formula & space group & case & theory & remark & result & expt. \\
\hline
Ag5 Ca2 Mg1 & I4/mmm, #139 & - & r2SCAN & - & average volume per atom 21.2 Å^3/atom & - \\
SrAg2GeSe2S2 & C2 & - & r2SCAN & - & electron effective mass along a direction 2° from [001] 0.19 m₀; electron effective mass at 2° from the normal to the bc plane 0.28 m₀; electron effective mass me* along the b direction 0.42 m₀ & - \\
Ag1 Au3 Ga1 & P21/m, #11 & - & r2SCAN & - & electric field gradient Vzz at Ag -2.48 ×10²¹ V/m²; electric field gradient Vzz at Ga -3.46 ×10²¹ V/m²; EFG asymmetry parameter η at the Ga site 0.87; modulus of the gallium nuclear quadrupole coupling e²Qq/h 14.3 MHz; highest ν_NQR(Ga) 7.99 MHz & - \\
Ir1 Te2 & P-1, #2 & - & vdW-DF-cx & - & calculated energy gap 0.00 eV & Ir1 Te2 (C2/m): band gap 0 eV (a metal, no gap) \\
amorphous Mg60Ni21Al19 & - & - & r2SCAN & a learned potential made the glass & density ρ 2.937 g/cm^3; mean coordination number 12.02; avg. bond length 2.917 Å; formation energy per atom -0.110 eV atom⁻¹ & - \\
Ba2 Hf1 O2 S2 & I4/mmm, #139 & - & r2SCAN & without LO-TO splitting & ω_max(Γ) 367 cm^-1 & - \\
MgZnK2F6 & Fm-3m & on the lattice of MgZnTl2F6 & PET-MAD-S 1.6 (machine-learned potential) & - & frequency of the lowest Γ-point optical mode (negative values denote imaginary frequencies) 91.53 cm^-1 & - \\
N2 Zr3 & R-3c, #167 & (11-26) face & r2SCAN+rVV10 & - & surface formation energy 2.45 J/m2 & - \\
La2 P1 Pd4 Pt2 & I4/mmm, #139 & - & r2SCAN & - & L* 71; a* value 4; CIELAB yellow-blue coordinate b* -3; chroma C* 5 & - \\
Hg1 Mg1 Te5 Zn3 & R3m, #160 & - & r2SCANh & - & calculated energy gap 1.41 eV & - \\
O1 Se1 Zn2 & I-42d, #122 & - & r2SCAN & - & upper limit of the phonon spectrum 497 cm^-1; highest zone-center longitudinal optical phonon frequency 497 cm^-1; mean phonon frequency 226 cm^-1; Debye temp. (from avg. phonon frequency) 433 K; largest gap in the phonon spectrum 149 cm^-1; vibrational energy at 0 K 42.0 meV per atom & - \\
NiAs-type PtSn & - & at 600 K & r2SCAN & - & 3rd-order/2nd-order force ratio in percent for thermal displacements with classical statistics 29; percentage contribution of four-phonon processes to the scattering of heat-carrying phonons 16; coherence contribution to lattice thermal conductivity in percent 5 & - \\
Au1 Ca2 In3 & Pmm2, #25 & - & r2SCAN & - & spectral extent of optical hyperbolicity 0.00 eV; absorptive part ε2 of the interband dielectric function averaged from 800 to 2500 nm 20 & - \\
Al2 Cu1 La1 Si1 & I4mm, #107 & - & r2SCAN & metallic, and in good metals electrons carry most of the heat & K/G 1.52; vl 5.91 km/s; shear-wave speed cs 3.50 km/s; Debye sound velocity vD 3.87 km/s; Debye temperature θD 435 K; lower limit of lattice thermal conductivity 1.0 W/(m K) & - \\
C14H32I4P2Se2 & P-1, #2 & - & r2SCAN+rVV10 & - & mh* (2° from b) 0.92 m₀; m* of holes at 7° from the a-axis 23 m₀ & - \\
Al5AsSb4 & R3m & +3% uniaxial strain along [1-100], other dimensions held & PBEsol & - & strain energy per atom 7.647 meV per atom; uniaxial stress (tension positive) 2.872 GPa & - \\
SrCoGe2 & Cmcm & - & r2SCAN & - & resistivity–mean free path product along the worst axis 59.2 ×10⁻¹⁶ Ω m² & - \\
Al1 Cu4 Sc1 Ti1 Zn1 & P4/mmm, #123 & - & r2SCAN & - & D(E) averaged from about 0.2 eV below to about 0.2 eV above EF 0.350 states/eV per atom & - \\
Na2Ca3B5O8(SO4)2(OH)2Cl & C2/c & F on O's site, site 8f at 0.15 0.14 0.27 & r2SCAN with HSE06 band edges & - & (1−/1+) thermodynamic transition level above the valence band edge 5.15 eV; (1−/1+) thermodynamic transition level below the conduction band edge 2.36 eV & - \\
Ag1 Ba2 Cu1 Sb2 & P-6m2, #187 & - & r2SCAN+rVV10 & - & electric field gradient Vzz at Ba -2.09 ×10²¹ V/m²; EFG asymmetry parameter η at the Ba site 0.00; modulus of the barium nuclear quadrupole coupling e²Qq/h 11.9 MHz; highest ν_NQR(Ba) 5.96 MHz; electric field gradient Vzz at Cu 7.53 ×10²¹ V/m²; EFG asymmetry parameter η at the Cu site 0.00 & - \\
Ca2CuAuAs2 & P-6m2 & - & r2SCAN & - & avg. Bader charge (Ca) 1.46 e; avg. Bader charge (Cu) -0.12 e; avg. Bader charge (Au) -0.76 e; avg. Bader charge (As) -1.02 e & - \\
Ba2 O2 Se1 Te1 Zn2 & P3m1, #156 & - & r2SCAN & signs depend on the cell's orientation & electronic part of the linear electro-optic coefficient r33 -1.16 pm/V; electronic part of the linear electro-optic coefficient r51 0.07 pm/V; electronic part of the linear electro-optic coefficient r13 0.05 pm/V; electronic part of the linear electro-optic coefficient r22 -0.17 pm/V & - \\
LaFeGe2 & Cmmm & - & r2SCAN & - & electric field gradient Vzz at La 3.78 ×10²¹ V/m²; EFG asymmetry parameter η at the La site 0.74; modulus of the lanthanum nuclear quadrupole coupling e²Qq/h 18.8 MHz; highest ν_NQR(La) 3.80 MHz; electric field gradient Vzz at Fe 6.66 ×10²¹ V/m²; EFG asymmetry parameter η at the Fe site 0.91 & - \\
La8Ru2C & C2/m & - & r2SCAN & - & density ρ 6.49 g/cm^3 & - \\